Computed values

[DFT-r2SCAN] RhAsS [P2₁3, cubic]: high-frequency dielectric constant ε∞ (r2SCAN) = 16.81
[DFT-r2SCAN] hexagonal Sm₂O₃ [P-3m1, trigonal]: upper limit of the phonon spectrum = 605 cm⁻¹, highest LO phonon frequency at Γ = 605 cm⁻¹, centroid of the phonon DOS = 289 cm⁻¹, Debye temperature from the mean lattice vibrational frequency = 554 K, width of the widest forbidden frequency range between phonon bands = 0 cm⁻¹, zero-point vibrational energy (ZPVE) = 53.7 meV/atom [measured: Sm2O3 (phase not stated): Debye temperature 426 K]
[r2SCAN+rVV10] C₁₂H₁₆F₆O₆ [P2₁2₁2, orthorhombic]: enthalpy of formation = -0.75 eV atom⁻¹
[r2SCAN+rVV10] C₁₁H₁₅NO₂ [P2₁, monoclinic]: elastic tensor component C46 = 2.3 GPa
[DFT-PBEsol] BaHSBr [P6₃mc, hexagonal], on the lattice of BaHSI: lowest Γ-point phonon frequency excluding acoustic modes (imaginary reported as negative) = 23.80 cm⁻¹, mean electronic dielectric constant ε∞ = 3.135, mean long-wavelength refractive index = 1.771, birefringence n∥ − n⊥ relative to the optic axis = -0.102
[PBE0, of the electrons alone, at long wavelengths] alpha-CsCl [Pm-3m, cubic]: linear birefringence = 0.000, optical index n = 1.623 [measured: refractive index 1.6418 (at 589 nm)]
[r2SCAN+U] Li₂Fe₂NpO₆ [C2/m, monoclinic]: shortest Li–O bond length = 2.02 Å, shortest Fe–O bond length = 2.04 Å, shortest Np–O bond length = 2.07 Å
[r2SCAN+rVV10] trigonal Ta₂C (10-10)/orthorhombic AlGaN₂ (010) [wurtzite (10-10)] stack (remark: this method failed a lab check: work of separation): work of separation W_sep = 4.67 J m⁻²
[DFT-PBEsol] BeCd₃HgTe₅ [P1, triclinic]: cell volume per atom = 31.3 Å³/atom
[DFT-r2SCAN] RbCuNpS₃ [Cmcm, orthorhombic]: elastic tensor component C44 = 9.6 GPa, elastic tensor component C55 = 32.2 GPa, elastic tensor component C66 = 18.9 GPa
[DFT-r2SCAN] Ca₃Au₄(11-20) surface [R-3, rhombohedral], Ca termination above Au and, on the other side, 2 Au termination above Ca: γ_avg = 0.79 J m⁻², tensile surface stress averaged over both faces and all in-plane directions = 0.8 N/m
[DFT-r2SCAN] ScHfMo₄ [F-43m, cubic]: mean Bader atomic volume of scandium = 11.0 Å3, mean Bader atomic volume of hafnium = 15.8 Å3, mean Bader atomic volume of molybdenum = 20.3 Å3
[r2SCAN+rVV10] C₁₀H₁₂CuN₄O₆S₂ [P-1, triclinic]: cell volume per atom = 10.1 Å³/atom
[r2SCAN+rVV10] C₁₄H₆Ag₂N₂NiO₁₀ [P-1, triclinic]: elastic tensor component C24 = 2.2 GPa, elastic tensor component C25 = 4.2 GPa, elastic tensor component C26 = -3.6 GPa, elastic tensor component C34 = 7.6 GPa, elastic tensor component C35 = 2.5 GPa, elastic tensor component C36 = 0.0 GPa
[DFT-r2SCAN] Ti₃FePd₂Al₃ [P-62m, hexagonal]: EFG Vzz (Ti) = -0.65 ×10²¹ V/m², (Vxx − Vyy)/Vzz at the Ti site = 0.82, absolute value of the nuclear quadrupole coupling constant of titanium = 3.88 MHz, Ti NQR frequency ν_NQR (highest line) = 0.772 MHz, EFG Vzz (Fe) = 1.65 ×10²¹ V/m², (Vxx − Vyy)/Vzz at the Fe site = 0.00
[rev-vdW-DF2] CsRb₃K₂As₂ [P3m1, trigonal], +2% uniaxial strain along [0001], other dimensions held: electronic density of states near the Fermi level (within about 0.2 eV) = 0.712 states/eV per atom
[DFT-r2SCAN] KNaHfS3 [C2/m]: effective mass of electrons = 0.99 m_0
[DFT-PBEsol] Zr₂AuAg [P4/mmm, tetragonal]: lowest Γ-point phonon frequency excluding acoustic modes (imaginary reported as negative) = 85.28 cm⁻¹, phonon-limited basal-plane resistivity at 300 K = 21.10 micro-ohm cm, ρc (phonon-limited, 300 K) = 26.32 micro-ohm cm, EPC constant λ = 0.850, electron mean free path (EMFP) at 300 K = 3.238 nm
[HSE06 with spin–orbit coupling] TiMo₂Se₄S₂ [P3m1, trigonal]: thermopower S (undoped, a direction, 300 K) = -38 μV K⁻¹, thermopower S (undoped, a direction, 600 K) = -4 μV K⁻¹, thermopower S (undoped, a direction, 900 K) = 26 μV K⁻¹
[r2SCAN with spin–orbit coupling] NaSCN [Pnma], holes: maximum power factor divided by relaxation time at 300 K = 12 ×10¹⁰ W/(m K² s), maximum power factor divided by relaxation time at 600 K = 23 ×10¹⁰ W/(m K² s), maximum power factor divided by relaxation time at 900 K = 33 ×10¹⁰ W/(m K² s)
[DFT-r2SCAN] LaCu2In5 [Immm]: EFG Vzz (La) = 4.41 ×10²¹ V/m², (Vxx − Vyy)/Vzz at the La site = 0.81, absolute value of the nuclear quadrupole coupling constant of lanthanum = 22.0 MHz, La NQR frequency ν_NQR (highest line) = 4.38 MHz, EFG Vzz (Cu) = 0.84 ×10²¹ V/m², (Vxx − Vyy)/Vzz at the Cu site = 0.46
[DFT-r2SCAN] BaAl₂(P₂O₇)₂ [P-1, triclinic]: rms vibrational amplitude of barium along a single axis at T = 0 K = 0.041 Å, rms vibrational amplitude of aluminum along a single axis at T = 0 K = 0.043 Å, rms vibrational amplitude of phosphorus along a single axis at T = 0 K = 0.038 Å, rms vibrational amplitude of oxygen along a single axis at T = 0 K = 0.055 Å
[DFT-r2SCAN] MgCoNi [Amm2, orthorhombic]: average formation energy E_f for a vacancy set = 1.55 eV
[r2SCAN+D3] high-temperature monoclinic Bi₂MoO₆ (remark: D3 may have made this false): enthalpy of formation = -1.76 eV atom⁻¹
[DFT-r2SCAN] YSc2Ni2 [P4/mbm]: bulk resistivity times mean free path along the axis where the product is largest = 25.0 ×10⁻¹⁶ Ω m²
[r2SCAN+U shifted to the HSE06 gap] PbMgCo₂F₈ [P2/m, monoclinic]: 589 nm refractive index along an indicatrix axis inclined at 23° to a = 1.59, refractive index n for 589 nm light polarised at 21° to the c axis = 1.60, n (E ∥ b, λ = 589 nm) = 1.62
[DFT-r2SCAN] SnV₂O₇ [Pa-3, cubic]: Frohlich constant for electrons = 3.73, binding energy of the electron polaron = 258 meV, Fröhlich α (holes) = 5.39, h⁺ polaron binding energy = 383 meV, average ħω_LO = 65 meV
[r2SCAN+rVV10] InGeSe [R-3m, rhombohedral]: calculated band-gap energy = 0.40 eV
[DFT-r2SCAN] RuAl2 [I4/mmm], at 300 K: a-axis lattice thermal conductivity = 23 W/(m·K), lattice contribution to the b-axis thermal conductivity = 23 W/(m·K), LTC along the c-axis = 23 W/(m·K) [measured: RuAl2 (Fddd): thermal conductivity 13 W/(m K) (polycrystal, 89% dense, 295 K, total conductivity of a poor electrical conductor)]
[DFT-r2SCAN] GaGeNbO₆ [I-4, tetragonal]: ρ_calc = 5.92 g/cm3, E_hull (compound itself excluded from the hull) = 71 meV/atom, cohesion energy = 5.60 eV atom⁻¹
[r2SCAN with spin–orbit coupling] WO₃ [Pnma, orthorhombic], holes in the valence band (remark: The undoped crystal's own electrons and holes change the coefficient by 10 μV/K or more up to 10¹⁹ per cm³ at 900 K, and the second set's often at heavier doping and lower temperature too. Those values hang on the gap, and on giving electrons and holes the same relaxation time. r2SCAN usually makes a gap too narrow. HSE06 gives these bands a gap of 1.95 eV): maximum power factor divided by relaxation time at 300 K = 32 ×10¹⁰ W/(m K² s), maximum power factor divided by relaxation time at 600 K = 62 ×10¹⁰ W/(m K² s), maximum power factor divided by relaxation time at 900 K = 79 ×10¹⁰ W/(m K² s)
[DFT-HSE06] Pb(OH)I [Pnma, orthorhombic], point defect C(O) (remark: further charges may be stable): (1+/0) donor level above the valence band = 1.80 eV, (1+/0) donor level below the conduction band = 1.89 eV, (0/2−) transition level above the valence band = 2.05 eV, (0/2−) transition level below the conduction band = 1.63 eV